Simulation summary

Calculations on Nb3BN (R-3) (spin-orbit: if heavy) with r2SCAN with the coupling to phonons yield a Sommerfeld coefficient γ (r2SCAN, SOC-corrected where applicable) of 9.83 mJ/(mol K²).

With r2SCAN with the coupling to phonons, we obtain for Ti3Ga2Al3 (Pmmm, #47) a Sommerfeld coefficient γ (r2SCAN, SOC-corrected where applicable) of 9.95 mJ/(mol K²).

With r2SCAN with the coupling to phonons, we obtain for EuGe2-type BaSi2 a Sommerfeld coefficient γ (r2SCAN, SOC-corrected where applicable) of 2.67 mJ/(mol K²).

With Eliashberg theory (on r2SCAN's linear response, with PBEsol's spin-orbit correction), we obtain for LaIr2Ge2 (P4/nmm, #129) a Sommerfeld coefficient γ (r2SCAN, SOC-corrected where applicable) of 8.77 mJ/(mol K²), an anisotropic Eliashberg Tc with the r2SCAN functional (incl. SOC correction, if any) of 1.4 K, an EPC constant λ of 0.55, an isotropic Eliashberg Tc of 1.3 K, a relative width of the superconducting gap distribution on the Fermi surface in r2SCAN, with any spin-orbit coupling correction of 36 % and a London magnetic penetration depth of the defect-free crystal (r2SCAN plus any SOC correction) of 68 nm. In the lab, it shows a superconducting temperature of 1.5 K.

Calculations on Ba2Ta5O9 (P4/mmm) with Eliashberg theory (on r2SCAN's linear response, with PBEsol's spin-orbit correction) yield a Sommerfeld coefficient γ (r2SCAN, SOC-corrected where applicable) of 6.05 mJ/(mol K²), an anisotropic Eliashberg Tc with the r2SCAN functional (incl. SOC correction, if any) of 1.7 K, an EPC constant λ of 0.22, an isotropic Eliashberg Tc of 0.0 K, a λ × mean-squared phonon energy from r2SCAN (SOC correction included, if any) of 370 meV² and a r2SCAN logarithmically averaged phonon energy ħω_log, with the spin-orbit coupling correction if any of 30.3 meV.

Calculations on Sr2CuSi3 (Fmmm, #69) with r2SCAN with the coupling to phonons yield a Sommerfeld coefficient γ (r2SCAN, SOC-corrected where applicable) of 1.92 mJ/(mol K²).

Calculations on CaY3C6 (R3c, #161) (spin-orbit: if heavy) with r2SCAN with the coupling to phonons yield a Sommerfeld coefficient γ (r2SCAN, SOC-corrected where applicable) of 28.03 mJ/(mol K²).

Calculations on YPd2Al3 (P6/mmm) with r2SCAN with the coupling to phonons yield a Sommerfeld coefficient γ (r2SCAN, SOC-corrected where applicable) of 7.50 mJ/(mol K²).

With r2SCAN with the coupling to phonons, we obtain for Ca4ZnSi7 (P-6m2, #187) (spin-orbit: if heavy) a Sommerfeld coefficient γ (r2SCAN, SOC-corrected where applicable) of 26.80 mJ/(mol K²).

Calculations on YMg2In3 (Pmmm) (spin-orbit: if heavy) with r2SCAN with the coupling to phonons yield a Sommerfeld coefficient γ (r2SCAN, SOC-corrected where applicable) of 10.69 mJ/(mol K²).

With Eliashberg theory (on r2SCAN's linear response, with PBEsol's spin-orbit correction), we obtain for Zr6AuBi2 (P-62m, #189) a Sommerfeld coefficient γ (r2SCAN, SOC-corrected where applicable) of 17.09 mJ/(mol K²), an anisotropic Eliashberg Tc with the r2SCAN functional (incl. SOC correction, if any) of 0.0 K, an EPC constant λ of 0.33, an isotropic Eliashberg Tc of 0.0 K, a λ × mean-squared phonon energy from r2SCAN (SOC correction included, if any) of 84 meV² and a r2SCAN logarithmically averaged phonon energy ħω_log, with the spin-orbit coupling correction if any of 13.8 meV.

With Eliashberg theory (on r2SCAN's linear response, with PBEsol's spin-orbit correction), we obtain for Pb4Sb3 (R-3m, #166) a Sommerfeld coefficient γ (r2SCAN, SOC-corrected where applicable) of 10.00 mJ/(mol K²), an anisotropic Eliashberg Tc with the r2SCAN functional (incl. SOC correction, if any) of 1.3 K, an EPC constant λ of 0.63, an isotropic Eliashberg Tc of 1.2 K, a London magnetic penetration depth of the defect-free crystal (r2SCAN plus any SOC correction) of 64 nm and a ξ_clean (r²SCAN, incl. spin-orbit coupling correction, if any) of 498 nm.

Calculations on Y2Zr6N7 (Fm-3m, #225) (spin-orbit: if heavy) with r2SCAN with the coupling to phonons yield a Sommerfeld coefficient γ (r2SCAN, SOC-corrected where applicable) of 18.87 mJ/(mol K²).

With Eliashberg theory (on r2SCAN's linear response, with PBEsol's spin-orbit correction), we obtain for Zr2CdTl (Cmmm, #65) a Sommerfeld coefficient γ (r2SCAN, SOC-corrected where applicable) of 8.24 mJ/(mol K²), an anisotropic Eliashberg Tc with the r2SCAN functional (incl. SOC correction, if any) of 0.0 K, an EPC constant λ of 0.30, an isotropic Eliashberg Tc of 0.0 K, a λ × mean-squared phonon energy from r2SCAN (SOC correction included, if any) of 78 meV² and a r2SCAN logarithmically averaged phonon energy ħω_log, with the spin-orbit coupling correction if any of 13.8 meV.

Calculations on BeAl3 (Pm-3m, #221) (spin-orbit: if heavy) with r2SCAN with the coupling to phonons yield a Sommerfeld coefficient γ (r2SCAN, SOC-corrected where applicable) of 5.46 mJ/(mol K²).

Calculations on Nb3Te4S2 (C2/m) with Eliashberg theory (on r2SCAN's linear response, with PBEsol's spin-orbit correction) yield a Sommerfeld coefficient γ (r2SCAN, SOC-corrected where applicable) of 9.88 mJ/(mol K²), an anisotropic Eliashberg Tc with the r2SCAN functional (incl. SOC correction, if any) of 0.2 K, an EPC constant λ of 0.40, an isotropic Eliashberg Tc of 0.2 K, a London magnetic penetration depth of the defect-free crystal (r2SCAN plus any SOC correction) of 130 nm and a ξ_clean (r²SCAN, incl. spin-orbit coupling correction, if any) of 1991 nm.